r²SCAN+rVV10 run on TeSe2 in R-3m finished: compression modulus = 30 GPa
r²SCAN run on Ta₂NbSi₂ in P4/mbm finished: compression modulus = 217 GPa
r²SCAN run on Sr₃ScZn₄ in P4/mmm finished: compression modulus = 36 GPa
r²SCAN run on Y₂Au₄AlSi₃ in P4̄m2 finished: compression modulus = 125 GPa
r²SCAN run on Zr₂AlSi in P2₁/m finished: compression modulus = 128 GPa
r²SCAN run on BiPdO4 in Cmmm finished: compression modulus = 172 GPa
r²SCAN run on SrRhPtGe₂ in P4/nmm finished: compression modulus = 114 GPa
r²SCAN+rVV10 run on ordered Hf₀.₇₅Ti₀.₂₅Te₂ in R3̄m finished: compression modulus = 27 GPa
r²SCAN run on Pb2Sb2O7 in Ima2 finished: compression modulus = 127 GPa
r²SCAN run on Zr4BN2 in Cmcm finished: compression modulus = 199 GPa
r²SCAN run on hcp Tb in P6₃/mmc finished: compression modulus = 40 GPa; vs experiment: bulk modulus 38.7 GPa (α, close-packed hexagonal, 300 K)
r²SCAN run on NiRhSi₄ in R3̄m finished: compression modulus = 172 GPa
r²SCAN run on Ru₃Pt in Imm2, with the lattice vectors of Ru₃Ni finished: compression modulus = 470 GPa
r²SCAN run on Sc₃NiAl₂ in P4/mmm finished: compression modulus = 89 GPa
r²SCAN+rVV10 run on La₆Ge₂SiSe₃ in C2/m finished: compression modulus = 63 GPa
r²SCAN run on MgRh₂Ga in P4/mmm finished: compression modulus = 173 GPa
PBEsol run on V₂ZnCu in P4mm finished: compression modulus = 161 GPa
r²SCAN run on La₂ZnTi₂O₈ in P4̄m2 finished: compression modulus = 151 GPa
r²SCAN run on Ba₂Pd₂Pt in Immm finished: compression modulus = 64 GPa
r²SCAN run on Mn₆Co₅Ge in Cmmm finished: compression modulus = 104 GPa
r²SCAN run on melilite-type Nd₂Be₂SiO₇ finished: compression modulus = 166 GPa
r²SCAN run on YAlO₃ in Cmcm finished: compression modulus = 125 GPa; vs experiment: YAlO3 (Pnma): bulk modulus 192 GPa (isothermal equation of state from diffraction to 8.8 GPa)
GFN1-xTB (tight binding) run on InAl₄P₄As in R3m finished: compression modulus = 68 GPa
r²SCAN run on TaSn₂ in P6₂22 finished: compression modulus = 127 GPa
r²SCAN run on Mg₆Rh₅Cu in Immm finished: compression modulus = 119 GPa
PBE0 run on ScSeH in P6̄m2 finished: compression modulus = 101 GPa
r²SCAN run on Eu in Im3̄m finished: compression modulus = 15 GPa; vs experiment: Eu (bcc, Im-3m): bulk modulus 8.3 GPa (300 K)
r²SCAN run on ordered Sr₀.₃Ca₀.₇ in C2/m finished: compression modulus = 16 GPa
PBEsol run on B2 TiBe finished: compression modulus = 132 GPa
PBEsol run on Sc₄AsS₃ in I4/mmm finished: compression modulus = 105 GPa
PET-OMAD-S (machine-learned potential) run on Ge₇C₃ in Cm finished: compression modulus = 104 GPa
r²SCAN+rVV10 run on RbBC₈ in P6̄2m finished: compression modulus = 103 GPa